NiFe$_2$SiO$_6$ [P2$_1$/c] by HSE06 -> theoretical minimum vertical gap between the valence and conduction bands 3.63 eV, density 4.43 g cm⁻³
AgCuSiTe$_3$ [Cc] by HSE06 -> theoretical minimum vertical gap between the valence and conduction bands 1.34 eV
Ba$_2$MnSi$_2$O$_7$Cl [P4bm] by HSE06 -> theoretical minimum vertical gap between the valence and conduction bands 4.28 eV, density 4.50 g cm⁻³, E$_{hull}$ (compound itself excluded from the hull) -12 meV atom⁻¹
β-UO$_3$ by LDA (remark: it relaxed far from the starting structure) -> theoretical minimum vertical gap between the valence and conduction bands 1.76 eV; vs measured: band gap = 2.17 eV (experimental value quoted from Idriss)